Task: estimate the r2SCAN+rVV10 result for La6SbP3S2 [C2/m].
Answer: volume 28.0 Å^3/atom

Task: estimate the r2SCAN result for CsV2TeO8 [P-3, No. 147].
Answer: volume 17.5 Å^3/atom

Task: estimate the r2SCAN result for Ca3N2 [C2/m, No. 12].
Answer: volume 17.1 Å^3/atom

Task: estimate the BLYP result for YNiGe3 [Cmmm, No. 65].
Answer: volume 19.5 Å^3/atom

Task: estimate the r2SCAN result for Y4OTe5 [C2/m, No. 12] (remark: doubtful: it relaxed to a cell whose proportions differ from the given one's by over 8%).
Answer: volume 38.6 Å^3/atom

Q: What does r2SCAN give for FeBe3 [Pm-3m]?
A: The volume is 8.5 Å^3/atom.

Task: estimate the r2SCAN result for Sc2GeTe4 [C2/m, No. 12].
Answer: volume 30.1 Å^3/atom

Task: estimate the r2SCAN result for YAg3OIBr3 [P4/nmm, No. 129].
Answer: volume 24.3 Å^3/atom

Q: What does PBE+D3 give for LiYbW2O8 [P2/c, No. 13]?
A: The volume is 12.1 Å^3/atom.
In experiments on it, the volume is 11.82 Å³/atom (diffraction).

Q: What does HSEsol give for Mg11GaSe8S4 [P1, No. 1]?
A: The volume is 24.6 Å^3/atom.

Task: estimate the r2SCAN result for Ca2Ni4GaGe3 [P-4m2, No. 115].
Answer: volume 16.1 Å^3/atom

Q: What does r2SCAN+rVV10 give for CoTaTe5 [Cmcm, No. 63]?
A: The volume is 26.0 Å^3/atom.

Q: What does PBEsol give for K4PdP2S8 [P-1, No. 2]?
A: The volume is 25.7 Å^3/atom.

Q: What does r2SCAN give for Hf6CoGa2 [P-62m, No. 189] (at 4 GPa)?
A: The volume is 18.4 Å^3/atom.

Task: estimate the PBEsol result for RuCo3Ag [R3m, No. 160].
Answer: volume 12.4 Å^3/atom

Task: estimate the HSE06 result for chalcopyrite AgGaSe2 [I-42d, No. 122].
Answer: volume 25.1 Å^3/atom
As measured, AgGaSe2 (I-42d) has a volume of 24.42 Å³/atom (diffraction).

Q: What does PBEsol give for TaRhCoZn [F-43m, No. 216]?
A: The volume is 13.5 Å^3/atom.

Task: estimate the r2SCAN+rVV10 result for Zr2Mo2C3 [R-3m].
Answer: volume 12.7 Å^3/atom

Q: What does r2SCAN give for SrLaAu10 [Pmmm, No. 47]?
A: The volume is 21.2 Å^3/atom.

Task: estimate the r2SCAN result for La(H2PO2)3 [P-1, No. 2].
Answer: volume 12.2 Å^3/atom

Q: What does r2SCAN give for Sc4Si [Fm-3m, No. 225]?
A: The volume is 22.3 Å^3/atom.

Q: What does LDA give for CuSnAs2 [I-42d, No. 122]?
A: The volume is 23.0 Å^3/atom.

Q: What does HSE06 give for CoLi7 [Fm-3m, No. 225] (remark: not the ground state; doubtful)?
A: The volume is 18.0 Å^3/atom.

Q: What does r2SCAN+rVV10 give for Ag2MoBr6 [R-3]?
A: The volume is 27.0 Å^3/atom.